DFT results

compound, symmetry, case, experiment, theory, remark, result
wolframite-type ScNbO4, P2/c, "(001) surface, 5.1 Å film", "bulk ScNbO4 (monoclinic wolframite-type, P2/c): band gap 4.8 eV (powder, UV-vis diffuse reflectance)", HSE06, -, computed band gap 4.3 eV
beta-strontium disilicide, #141, -, -, r2SCAN, -, density of states within about 0.2 eV of the Fermi level 0.258 states/eV per atom
YbOCl (ytterbium oxychloride), #166, -, "saturation moment per atom 0.5667 μB (layered trigonal R-3m, single crystal, in a saturating field, in the basal plane, 1.8 K, vibrating sample magnetometry)", r2SCAN+rVV10, the magnetic order is undecided, largest atomic moment 0.92 μB; magnetisation 0.21 T; lead of parallel spins over the best other order 0.0 meV per magnetic atom
rock salt hafnium carbide, -, at 16 gigapascals, -, PBE+SOC, -, volume 12 Å³ per atom
Tl4TeO5, P-1, -, -, r2SCAN+rVV10, -, computed band gap 1.9 eV
ZrBrCl, #164, -, -, r2SCAN+rVV10, -, density 4.94 g/cm³; energy above competing phases 10 meV/atom; cohesive energy 4.69 eV/atom
LaAl2Ge2, #164, uniaxial [0001] strain of -2%, -, r2SCAN, -, "density of states within about 0.2 eV of the Fermi level 0.336 states/eV per atom; Drude plasma energy (mean over directions) 4.436 eV; Drude plasma energy (in the basal plane) 5.291 eV; Drude plasma energy (along c) 1.742 eV; resistivity times mean free path, ρλ (mean over directions) 18.64 10⁻¹⁶ Ω m²; resistivity times mean free path, ρλ (in the basal plane) 13.43 10⁻¹⁶ Ω m²"
Cu9Ga13S24, #81, -, -, HSE06+D3, -, computed least direct gap 2.36 eV; density 4.28 g/cm³; energy above competing phases 30 meV/atom
inverse spinel Zn2SnO4, Imma, -, -, HSE06, -, computed least direct gap 2.82 eV
CdMg2N2, #164, -, -, PBE, -, computed smallest direct gap 0.796 eV
Mg3Cd, P63/mmc, -, -, WC, "doubtful: the k-mesh, or the interpolation on it, may be too coarse", density of states within about 0.4 eV of the Fermi level 0.323 states/eV per atom
LiF (lithium fluoride), #225, uniaxial [001] strain of +1.5%, -, WC, -, mean electron mass 0.88 electron masses
C, Fd-3m, -0.8% uniaxial strain along [001], "unstrained C (diamond, Fd-3m): band gap 5.5 eV (300 K)", RPBE, -, computed band gap 3.9 eV
As2O3 (arsenic(III) oxide), #164, -, -, PBE, -, net moment 0.0 μB per atom
CaMg2P2, P-3m1, -, -, PET-OMat-S (machine-learned potential), -, lowest optical phonon at the zone centre (negative if imaginary) 158.2 cm⁻¹; mean lattice thermal conductivity at 300 K 6.618 W/(m K); lattice thermal conductivity across the c axis at 300 K 6.868 W/(m K); lattice thermal conductivity along the c axis at 300 K 6.119 W/(m K); mean lattice thermal conductivity at 300 K with a single isotope of each element 6.763 W/(m K)
CuI (copper iodide), #166, -, CuI (F-43m): band gap 3.0 eV, HSE06, -, computed least direct gap 2.20 eV
massicot (lead(II) oxide), -, "gap: HSE06, wavelength: 589, thickness: 500", "refractive index 2.51 (massicot, at 589 nm), size of the birefringence 0.2 (massicot)", "an independent-particle absorption spectrum (r2SCAN+rVV10, shifted to HSE06's gap)", on HSE06's gap, absorption coefficient at 589 nm 0.00 per μm; limiting solar efficiency of a film 500 nm thick 2.2 %; refractive index at 589 nm 2.62; birefringence at 589 nm 0.123; Abbe number 11.5
Ca3EuN2H2, #12, -, -, r2SCAN, the magnetic order is undecided, largest atomic moment 6.57 μB; magnetisation 0.63 T; size of the spin polarisation at Fermi level 99 %; lead of parallel spins over the best other order 3 meV per magnetic atom
Ca2HgGa, #225, -, -, r2SCAN, -, energy of formation -0.5 eV per atom
ZrVO3(PO4), #160, -, -, r2SCAN+U, -, volume 18 Å³ per atom
KPdCrF6, #216, -, -, r2SCAN+U, -, density 3.85 g/cm³; energy above competing phases 30 meV/atom
YPt4Al2, P42/mnm, -, -, PBE, -, density 12.66 g/cm³; cohesive energy 5.73 eV/atom; states at Fermi level 0.37 per eV per atom
GeI3F, #160, -, -, r2SCAN+rVV10, -, volume 38 Å³ per atom
LiCdSb, #216, -, -, r2SCAN, -, computed band gap 0.0 eV
Ca2YbRuO6, #14, -, -, a study of an altermagnet's splitting in HSE06 (with r2SCAN's k-mesh correction), -, mean altermagnetic splitting in HSE06 0.034 eV
Li7Zn5Ge3, #156, -, -, r2SCAN, -, energy of formation -0.3 eV per atom
Cu3AsS4, Pmn21, -, smallest direct gap 1.44 eV (optical and photocurrent spectra), HSE06, -, computed least direct gap 0.94 eV
barium-I, -, -, "C44 10 GPa (bcc), Poisson's ratio 0.276 (bcc (A2))", LDA, -, elastic constant C44 12.19 GPa; Poisson's ratio (Hill average) 0.231
Lu3H2O3I, R3m, -, -, r2SCAN with spin-orbit coupling, -, spin splitting at the conduction edge in r2SCAN 128 meV; share of the valence edge's spins on one axis in r2SCAN 50 %; spin splitting at the valence edge in r2SCAN 0.000 meV; Rashba coefficient of the valence edge in r2SCAN 0.09 eV Å; valley splitting of the valence edge in r2SCAN 0.000 meV
KH4Cl5, #88, -, -, r2SCAN+rVV10, -, density 1.57 g/cm³; energy above competing phases 18 meV/atom; cohesive energy 2.64 eV/atom
Hf2(CN2)N2, #71, -, -, r2SCAN+rVV10, -, volume 15 Å³ per atom
B1 titanium carbide, -, -, formation enthalpy -184.5 kJ/mol (298 K), WC, -, energy of formation -0.9 eV per atom